Simulation summary

Calculations on MoN(10$\bar{1}$0) (P6$_3$mc) deposited on ZnGa$_2$Te$_4$(100) (I$\bar{4}$) with r²SCAN+rVV10 yield a shortest nearest-neighbour distance across the interface of 1.94 Å and an interface dipole Δ of -1.25 eV.
Calculations on Ir$_6$CoNi [C2/m] (spins 120° spiral) with SOGGA yield an electronic density of states near the Fermi level (within about 0.4 eV) of 1.199 states/eV per atom, a highest spin magnetic moment among all atomic sites of 0.360 μB and a ΔE with respect to the parallel-spin start of 3.853 meV per Co atom.
With DFT-r2SCAN, we obtain for RbLiSO$_4$ [P2$_1$/c] a K/μ of 2.42, a speed of sound (longitudinal) of 4.23 km/s, a transverse elastic wave velocity v$_t$ of 2.18 km/s, a Debye velocity of 2.45 km/s, a Debye temperature (Θ$_D$) of 295 K and a lower limit of lattice thermal conductivity of 0.79 W/(m K).
With r²SCAN + spin-orbit coupling, we obtain for AgCd$_2$AlSe$_4$ [I$\bar{4}$2m] an intrinsic electrical conductivity divided by the relaxation time at 900 K of 0.0033 ×10¹⁸ per Ω m s.
Calculations on LaTi6O12 [Cm] with r²SCAN+U yield an average electron effective mass of 6.00 mₑ.
Calculations on VAsO$_2$ [C2/m] with r²SCAN+U (remark: metallic, and in good metals electrons carry most of the heat) yield a K/μ of 2.28, a speed of sound (longitudinal) of 6.34 km/s, a transverse elastic wave velocity v$_t$ of 3.33 km/s, a Debye velocity of 3.73 km/s, a Debye temperature (Θ$_D$) of 481 K and a lower limit of lattice thermal conductivity of 1.4 W/(m K).
Calculations on SbPSSe2 [Cm] with MS1 (remark: doubtful: it includes the strain energy of another functional's geometry) yield a mixing enthalpy with respect to C2/m P$_2$SSe$_2$ and C2/m Sb$_2$SSe$_2$ of 46.62 meV atom⁻¹.
Calculations on CoRuP [Pnma] with DFT-r2SCAN yield an EFG tensor eigenvalue V$_{zz}$ for Co of -0.80 ×10²¹ V/m², a cobalt electric field gradient (EFG) asymmetry parameter of 0.07, a modulus of the cobalt nuclear quadrupole coupling e²Qq/h of 8.14 MHz, a highest pure quadrupole resonance frequency of cobalt of 1.74 MHz, an EFG tensor eigenvalue V$_{zz}$ for Ru of -4.41 ×10²¹ V/m² and a ruthenium electric field gradient (EFG) asymmetry parameter of 0.79.
With DFT-r2SCAN, we obtain for BaMg2MnH8 [P-3m1] an E above hull of 0.0 meV atom⁻¹, an E$_{coh}$ per atom of 2.66 eV/atom and a mass per unit volume of 3.25 g cm⁻³.
With DFT-r2SCAN, we obtain for La$_2$OSeF$_2$ [P6$_3$/m] a maximum polar-mode LO frequency ω$_{LO}$ of 486 cm-1.
Calculations on CsAg$_2$PS$_4$ [I222] with r²SCAN+rVV10 yield an EFG tensor eigenvalue V$_{zz}$ for Cs of 2.99 ×10²¹ V/m², a cesium electric field gradient (EFG) asymmetry parameter of 0.38, a modulus of the cesium nuclear quadrupole coupling e²Qq/h of 0.248 MHz, a highest pure quadrupole resonance frequency of cesium of 0.052 MHz, an EFG tensor eigenvalue V$_{zz}$ for Ag of -17.3 ×10²¹ V/m² and a silver electric field gradient (EFG) asymmetry parameter of 0.00.
With DFT-r2SCAN, we obtain for Ba$_5$Au$_2$ [C2/c] a minimum Ba–Au interatomic distance of 3.30 Å.
With DFT-r2SCAN, we obtain for Mg2AuGe [P4/mmm] (remark: metallic, and in good metals electrons carry most of the heat) a K/μ of 4.96, a speed of sound (longitudinal) of 3.55 km/s, a transverse elastic wave velocity v$_t$ of 1.42 km/s, a Debye velocity of 1.61 km/s, a Debye temperature (Θ$_D$) of 181 K and a lower limit of lattice thermal conductivity of 0.51 W/(m K).
Calculations on CsNaPbCl6 [P312] with r²SCAN+rVV10 yield an average volume per atom of 35 Å3/atom.
With DFT-r2SCAN, we obtain for Li2PaSe3 [Immm] an electron DOS effective mass of 5.1 mₑ, a 300 K effective density of conduction-band states N$_C$ of 2.9e+20 cm⁻³, a splitting between the lowest CB and the next like-spin CB of 0.07 eV, a density of states effective mass of holes of 29 mₑ, a valence band effective density of states N$_v$ at 300 K of 3.8e+21 cm⁻³ and an energy separation to the next valence band of the same spin of 1.49 eV.
Calculations on LiYbP$_4$O$_{12}$ [C2/c] with DFT-r2SCAN yield an electron DOS effective mass of 28 mₑ, a 300 K effective density of conduction-band states N$_C$ of 3.7e+21 cm⁻³, a splitting between the lowest CB and the next like-spin CB of 0.00 eV, a density of states effective mass of holes of 14 mₑ, a valence band effective density of states N$_v$ at 300 K of 1.3e+21 cm⁻³ and an energy separation to the next valence band of the same spin of 0.00 eV.
Calculations on Ga2GeO4 [Ama2] (at 600 K) with DFT-r2SCAN yield a lattice thermal conductivity κ$_L$ of 2.1 W/(m K), a monoisotopic lattice thermal conductivity of 2.1 W/(m K), a κ$_{lat}$ (grain size 100 nm) of 1.7 W/(m K), a lattice thermal diffusivity α$_L$ of 0.80 mm²/s, a constant-volume heat capacity of 2.60 MJ/(m³ K) and a specific-heat-weighted anharmonic phonon linewidth in percent of frequency of 6.5.
Calculations on ZrAs$_2$ [Pnma] with HSE06 + spin-orbit coupling yield an undoped a-axis Seebeck coefficient at 300 K of -26 μV K⁻¹, an undoped a-axis Seebeck coefficient at 600 K of -41 μV K⁻¹, an undoped a-axis Seebeck coefficient at 900 K of -45 μV K⁻¹, an intrinsic S$_{bb}$(300 K) of 20 μV K⁻¹, an intrinsic S$_{bb}$(600 K) of 30 μV K⁻¹ and an intrinsic S$_{bb}$(900 K) of 35 μV K⁻¹.
Calculations on Cd$_2$OS [P3m1] (at 1 GPa) with DFT (LDA) yield a frequency of the lowest Γ-point optical mode (negative values denote imaginary frequencies) of 34.01 cm-1.
With r²SCAN+rVV10, we obtain for MnS(100) (Fm$\bar{3}$m) deposited on SrCl$_2$(110) (Fm$\bar{3}$m) a work of separation of 0.493 J m-2, a shortest nearest-neighbour distance across the interface of 2.71 Å and an interface dipole Δ of 0.782 eV.
With DFT-r2SCAN, we obtain for Hf$_2$VRu [P4/mmm] (remark: not the ground state) an ω$_p$ ∥ c of 3.276 eV, a (ρλ)_avg over directions of 17.08 10⁻¹⁶ Ω m², a resistivity–mean free path product in the basal plane of 15.85 10⁻¹⁶ Ω m² and an out-of-plane (c-axis) ρλ product of 20.21 10⁻¹⁶ Ω m².
Calculations on I4/mmm OsAl2(101) on P63/mmc MoSe2(0001) with r²SCAN+rVV10 yield a work of separation of 0.670 J m-2, a shortest nearest-neighbour distance across the interface of 2.53 Å and an interface dipole Δ of -0.101 eV.
With r²SCAN+rVV10 with HSE06 band edges, we obtain for nitrogen on the selenium site in orthorhombic SiSe$_2$ (in the growth that favours it most) (remark: further charges may be stable) a defect formation energy ΔH$_D$,q (q = +1, E$_F$ = E$_V$) of 2.70 eV, a defect formation energy ΔH$_D$,q (q = 0, E$_F$ = E$_V$) of 2.58 eV and a defect formation energy ΔH$_D$,q (q = -1, E$_F$ = E$_V$) of 3.63 eV.
With r²SCAN+rVV10, we obtain for TmAu(110) (Pm$\bar{3}$m) deposited on CdS(110) (F$\bar{4}$3m) (remark: this method failed a lab check: work of separation) a work of separation of 1.62 J m-2.
With DFT-r2SCAN, we obtain for a neutral mercury-site vacancy in stannite Cu$_2$HgSnS$_4$ (Hg-rich) a formation energy of the unrelaxed defect of 1.31 eV and a change in net magnetic moment of 0.0 μB.
With DFT-r2SCAN, we obtain for Ba$_3$CaPu$_2$O$_9$ [P$\bar{3}$m1] an average volume per atom of 16 Å3/atom.
With DFT-HSE06, we obtain for Ga4Al2O9 [P-3c1] a high-frequency dielectric constant of 3.56, a n of 1.89, a birefringence δ of 0.022, a sub-bandgap reflectance of 0.094 and an electronic part of the polarisability (α$_{el}$) of 15.3 Å³ per formula unit.
Calculations on Zr$_2$TiVS$_8$ [P$\bar{3}$m1] (at 2 GPa) with PBEsol+DMFT yield a maximum dynamically screened moment of a d shell in the paramagnetic state of 0.918 μB, a maximum instantaneous local moment of a d shell of 1.914 μB and a quasiparticle mass enhancement of 1.805.
With DFT-r2SCAN, we obtain for Pd$_9$AuIn$_2$ [P4/mmm] an unscreened free-carrier plasma energy ħω_p of 4.03 eV, a minimum Drude plasma frequency over polarization directions of 3.86 eV, a plasmonic FOM (−Re ε/Im ε) at 633 nm of 0.54, a solar-weighted absorptance of an optically thick sample of 33 %, a visible light transmittance of a 10 nm film of 28 % and a hyperbolic spectral bandwidth Δ(ħω) of 0.00 eV.
Calculations on an YbBr$_2$(101) slab [Pnnm] with DFT-r2SCAN yield a surface energy of 0.3 J m-2.
Calculations on CaMnSi$_2$O$_6$ [C2/c] (at 600 K) with r²SCAN+U yield a median v$_g$ of heat-carrying phonons along the direction of lowest κ of 2.5 km/s and a median relaxation time of heat-carrying phonons along the lowest-κ direction of 2.6 ps.
With DFT-r2SCAN, we obtain for ZnWO$_4$ [P2/c] a bulk modulus B$_0$ of 161 GPa. Measurements on it find a bulk modulus of 145 GPa (wolframite, powder, high-pressure x-ray diffraction).